Formula	Symmetry	System	Theory	Remark	Result	measured
orthorhombic Ti2Mg2SrO7	No. 44	-	LDA	-	electron effective mass m* 2.21 m₀	-
Cs4CdBi2	R-3m	-	r2SCAN+rVV10	-	electron DOS mass mde 0.25 m₀; Nc at 300 K 3.2e+18 per cm³; CB1–CB2 separation 1.11 eV; effective mass of a hole (m*h) 1.6 m₀; DOS effective mass m*_DOS (holes) 3.1 m₀; Nv at 300 K 1.3e+20 per cm³	-
triclinic C22H24O16Pr2	No. 2	-	r2SCAN+rVV10	-	C45 1.1 GPa; C46 0.3 GPa; C56 -1.2 GPa	-
trigonal AlGaN2	No. 156	n-type carriers	HSE06+SOC	-	thermopower at 600 K for a doping level of 1e+18 cm⁻³ -408 μV K⁻¹; thermopower at 600 K for a doping level of 1e+19 cm⁻³ -217 μV K⁻¹; thermopower at 600 K for a doping level of 1e+20 cm⁻³ -72 μV K⁻¹	-
orthorhombic Ag3AsSe4	No. 31	-	r2SCAN+rVV10	-	energy above the convex hull 39 meV/atom; atomisation energy per atom 3.01 eV/atom; density ρ 6.03 g/cm³	-
monoclinic RuYCaSrO6	No. 7	-	r2SCAN	-	specific isochoric heat capacity cv at T = 298 K 0.485 kJ/(kg K)	-
Cu9Sc5Se12	Cm	-	r2SCAN+rVV10	-	atomic volume 19.3 A^3/atom	-
tetragonal SnAuV2	No. 139	-	r2SCAN	-	small-sphere absorption in water over the 400–700 nm range 11 μm²/μm³; small-sphere absorption in water over the 700–1350 nm range 4.7 μm²/μm³	-
osmium (0001) coating on germanium dioxide (110) (rutile structure)	-	-	r2SCAN+rVV10	this method failed a lab check: a work of adhesion's change between two substrates	work of separation (WoS) 1.39 J m-2; effective work of adhesion min(W_sep, 2γ_metal) 1.39 J m-2; Young's contact angle 128 °	-
rhombohedral YbCmO4	No. 166	-	r2SCAN	-	mean imaginary dielectric constant ε₂ due to interband transitions at wavelengths of 800 to 2500 nm 9.8	-
triclinic C16H11ClO	No. 1	+2.25% uniaxial deformation along [010]	r2SCAN+D3(BJ)	-	lattice parameter a 3.815 angstrom; b-axis lattice constant 6.576 angstrom; c lattice constant 11.99 angstrom; density ρ 1.465 g/cm³; mean nearest-neighbour distance 1.168 angstrom; smallest first-neighbour distance of oxygen 1.226 angstrom	C16H11ClO (P1): a = 3.865, b = 6.523, c = 12.17 Å (single crystal, 100 K, single-crystal X-ray diffraction, on the paper's own axes)
gallium arsenide/AlP1−xSbx (x = 0.5625) heterojunction, coherently strained to (001)-oriented GaAs	-	-	HSE06+SOC	-	computed bandgap of GaAs 1.304 eV; computed bandgap of AlP0.4375Sb0.5625 1.027 eV	-